compound & symmetry & case & functional & remark & theoretical energy gap [eV] & measured \\
\hline
MgHg2Cl6 & C2/m & - & HSE06+D3(BJ) & - & 3.61 & - \\
Ge$_{2}$Pt$_{4}$Sr$_{3}$ & C2/m, no. 12 & - & r2SCAN & - & 0.00 & - \\
AlAs$_{3}$In$_{2}$ & I-4m2, no. 119 & - & HSE06 & - & 1.13 & - \\
MgO$_{24}$P$_{6}$Sb$_{2}$V$_{4}$ & C2, no. 5 & - & HSE06 & - & 1.34 & - \\
BaMg$_{4}$Mn$_{6}$O$_{15}$ & Im-3m, no. 229 & - & r²SCAN+U & - & 0.00 & - \\
LaPSb$_{2}$ & Pm, no. 6 & - & HSE06 & - & 0.00 & - \\
AsMo$_{2}$Te$_{4}$ & P-3m1, no. 164 & - & r²SCAN+rVV10 & - & 0.69 & - \\
CePm$_{2}$Rb$_{3}$S$_{6}$ & C2/m, no. 12 & - & HSE06 & 4f levels left out & 2.89 & - \\
MgZn3O4 & Pmc21 & - & r²SCANh & - & 2.70 & MgZn3O4 (alloy, P63mc): band gap 3.83 eV (film, optical absorption) \\
GdSb17As6TeS35 & P1 & - & HSE06 & - & 1.70 & - \\
AlZr4S8 & F-43m & - & r2SCAN & - & 0.00 & - \\
Ga2Al3N5 & Imm2 & at 15 GPa & M06-SX & - & 4.82 & Ga2Al3N5 (alloy, P63mc): band gap 5.0 eV (film, 10 K, band-edge photoluminescence peak) \\
CsSbSn & P6$_{3}$mc, no. 186 & - & HSE06 & - & 0.61 & - \\
F$_{6}$NbRb$_{2}$ & P-3m1, no. 164 & - & HSE06 & - & 2.40 & - \\
CsCl-type CoTi & - & non-spin-polarized & r2SCAN & - & 0.00 & CoTi (Pm-3m): band gap 0 eV (a metal, no gap) \\
As$_{2}$Bi$_{4}$S$_{3}$ & P-3m1, no. 164 & - & HSE06+D3 & without spin-orbit coupling & 0.00 & - \\
CrHgO$_{8}$Se$_{2}$ & C2/m, no. 12 & - & r2SCAN & - & 0.46 & - \\
BiPSb$_{2}$Se$_{4}$Te$_{2}$ & Cm, no. 8 & - & rVV10 & - & 0.27 & - \\
Cl$_{4}$CsInMn & P2$_{1}$/m, no. 11 & - & HSE06 & - & 3.60 & - \\
B$_{2}$NNi$_{2}$Sr & I4/mmm, no. 139 & - & r2SCAN & - & 0.00 & - \\
Zr2IrIn & P4/mmm & - & r2SCAN & - & 0.00 & - \\
Ga3AlN2As2 & Cm & (010) surface, 8.9 Å film & HISS+SOC & - & 1.24 & - \\
Au$_{2}$SnTe$_{2}$ & R-3m, no. 166 & - & HSE06 & - & 0.00 & - \\
Cr$_{3}$Ga & P4/mmm, no. 123 & - & HSE06 & - & 0.00 & - \\
Cl$_{5}$KMnSr & C2/c, no. 15 & - & HSE06 & - & 5.60 & - \\
CdMnTe$_{2}$ & Pmm2, no. 25 & - & evGW@r²SCAN & not the ground state & 1.62 & CdMnTe2 (alloy, F-43m): band gap 2.2 eV (293 K, optical absorption edge) \\
FeSb & Pmma, no. 51 & - & r²SCAN+rVV10 & - & 0.00 & - \\
paraelectric LiNbO3 & R-3c & - & HSE06 & - & 3.94 & LiNbO3 (R3c): band gap 4.0 eV (approximate) \\
LaMgPS$_{6}$Si & R3, no. 146 & - & r2SCAN & - & 2.50 & - \\
CaPtSi & P2$_{1}$3, no. 198 & - & r2SCAN & - & 0.00 & - \\
AsHf$_{2}$Ti$_{2}$ & P-3m1, no. 164 & - & LAK & - & 0.00 & - \\
Ga$_{2}$SeTe & R3m, no. 160 & under biaxial strain of +3% in the (0001) plane, other dimensions fixed & TASK & - & 1.28 & GaTe0.5Se0.5 (alloy, monoclinic, C2/m): band gap 1.8 eV (nanostructure, photoluminescence) \\